Calculated properties

Rb₂CuMnSe₄ in Fddd | r2SCAN+rVV10 | electron effective mass 0.89 m_e
titanium phosphide (TiP) in P6₃/mmc | r2SCAN | plasma frequency 3.95 eV | rms Fermi velocity 3.54 ×10⁵ m/s | resistivity times mean free path 11.7 ×10⁻¹⁶ Ω m² | lowest plasma frequency 3.55 eV | highest plasma frequency 4.66 eV | resistivity times mean free path along best axis 8.46 ×10⁻¹⁶ Ω m²
CaGaB₃O₇ in Cmme | r2SCAN shifted to the HSE06 gap | refractive index at 589 nm (along a) 1.73 | refractive index at 589 nm (along b) 1.75 | refractive index at 589 nm (along c) 1.76
SrAuZn2Ge in I4mm | r2SCAN | states at the Fermi level per eV per atom of its element (Sr 4d) 0.41 | states at the Fermi level per eV per atom of its element (Au 5d) 0.060 | states at the Fermi level per eV per atom of its element (Zn 3d) 0.007 | states at the Fermi level per eV per atom of its element (Ge 4s) 0.027 | states at the Fermi level per eV per atom of its element (Ge 4p) 0.32
thallium monotelluride (TlTe) in I4/mcm | HSE06 | calculated band gap 0.00 eV
Sr5Cr5O14 in R-3m | HSE06 | calculated gap of one spin 4.00 eV
Ti₁₀GeSb₆ in P-31m | r2SCAN | states at Fermi level with spin-orbit coupling 0.68 per eV per atom
Sc₃ZnO in P6₃/m | r2SCAN | interband ε2 (0.5 eV) 47 | interband ε2 (0.75 eV) 32 | interband ε2 (1 eV) 34 | interband ε2 (1.25 eV) 23 | interband ε2 (1.5 eV) 17 | interband ε2 (2 eV) 14
Zr2S in Pnnm, at 600 K | r2SCAN | median speed (heat carriers along the best direction) 2.4 km/s | median lifetime (heat carriers along the best direction) 6.6 ps
BaScO(AsO₄) in C2/c | r2SCAN | quadrupole coupling size (Sc) 71.6 MHz | highest NQR line (Sc) 15.2 MHz | field gradient Vzz (As) 1.78 ×10²¹ V/m² | field gradient's asymmetry (As) 0.27 | quadrupole coupling size (As) 13.4 MHz | highest NQR line (As) 6.79 MHz
KCaCuF₆ in Imma | r2SCAN | distance to the next valence band of its spin 0.59 eV
tephroite (manganese orthosilicate) | HSE06+D3 (remark: D3 may have made this false) | volume 11.4 Å³/atom [experimental value: volume = 11.61 Å³/atom (diffraction)]
TiCrPt6 in P4/mmm | r2SCAN (remark: metallic, and in good metals electrons carry most of the heat) | bulk over shear modulus 2.32 | longitudinal sound speed 4.68 km/s | transverse sound speed 2.45 km/s | mean sound speed 2.74 km/s | Debye temperature 331 K | minimum lattice thermal conductivity 0.88 W/(m K)
La₂O in P6₃mc | PBEsol | formation energy -1.76 eV/atom
NaRhF₆ in C2/m | r2SCAN | energy above hull 6 meV/atom | cohesive energy 3.47 eV/atom | density 3.19 g/cm³
Na4Zr2Si3O12 in R-3c | r2SCAN | electron density of states mass 0.56 m_e | effective density of conduction states at 300 K 1.1e+19 per cm³ | distance to the next conduction band 0.07 eV | hole mass 2.3 m_e | hole density of states mass 2.5 m_e | effective density of valence states at 300 K 9.9e+19 per cm³
BaAgGaF6 in P312 | r2SCAN | gap slope with pressure 1.1 meV/GPa | calculated gap slope with log volume -0.06 eV | calculated least direct gap slope with log volume -0.21 eV | hydrostatic bulk modulus 52.2 GPa
MgHfNiRh in F-43m | r2SCAN | states at the Fermi level per eV per atom of its element (Hf 5d) 0.63 | states at the Fermi level per eV per atom of its element (Ni 3d) 0.65 | states at the Fermi level per eV per atom of its element (Rh 4d) 0.45
AcVO₄ in P2₁/c | r2SCAN+rVV10 | calculated band gap 4.07 eV
K₂BaNb₂O₇ in I4/mmm | r2SCAN | energy above hull 0.0 meV/atom | cohesive energy 5.92 eV/atom | density 4.81 g/cm³
PNF₂ in Cmc2₁, O_N, in the growth that favours it most | r2SCAN+rVV10 with HSE06 band edges (remark: further charges may be stable) | formation energy with Fermi level in mid gap 1.84 eV
BaCuGa₂ in Cmcm | r2SCAN+SOC | calculated band gap 0.00 eV
Mn₅B₂ in C2/c, +3% uniaxial strain along [010] | HSE12s (remark: doubtful: the result may owe much to the strain of another method's geometry) | magnetic moment 2.34 μB/atom
Ti₆C₂N in P4₂/mnm | r2SCAN | electrons per atom (filled shells, Ti 3d) 2.8 | band centre from the Fermi level (filled shells, Ti 3d) -1.88 eV | electrons per atom (filled shells, C 2p) 3.4 | band centre from the Fermi level (filled shells, C 2p) -3.41 eV | electrons per atom (filled shells, N 2p) 4.2 | band centre from the Fermi level (filled shells, N 2p) -5.13 eV
Zr₃PtS₃Se₅ in P3m1 | HSE06 | calculated band gap 0.60 eV
MnPt₈ in I4/mmm | r2SCAN | log moment slope with log volume 0.83 | hydrostatic bulk modulus 250 GPa
Ti₃Pt₂Cu₂Al in Pmm2 | EAM (force field) | lowest optical phonon at the zone centre (negative if imaginary) -39.02 cm⁻¹
Tl₂V₈O₂₁ in C2/m | r2SCAN | mean Bader basin volume (Tl) 27.5 Å³ | mean Bader basin volume (V) 6.7 Å³ | mean Bader basin volume (O) 14.1 Å³
Bi₁₂GeO₂₀ in I23, V_Ge, in the growth that favours it most | r2SCAN with HSE06 band edges | formation energy with Fermi level in mid gap 1.74 eV
SrLaMgTaO₆ in Pc, at 300 K | r2SCAN | lattice thermal conductivity 3.5 W/(m K) | isotopically pure lattice thermal conductivity 3.5 W/(m K) | lattice thermal conductivity in 100 nm grains 2.3 W/(m K) | lattice thermal diffusivity 1.3 mm²/s | isochoric heat capacity 2.60 MJ/(m³ K) | heat capacity weighted anharmonic linewidth percent of frequency 2.8
2H-AuAlO₂ in P6₃/mmc, at 300 K | r2SCAN | lattice thermal conductivity (a) 39 W/(m K) | lattice thermal conductivity (b) 39 W/(m K) | lattice thermal conductivity (c) 36 W/(m K)
lithium metaarsenate (LiAsO₃) in R3c | r2SCAN | density 5.07 g/cm³ | cohesive energy 4.16 eV/atom [experimental value: LiAsO3 (C2/c): density = 3.66 g/cm³ (single crystal, pycnometry)]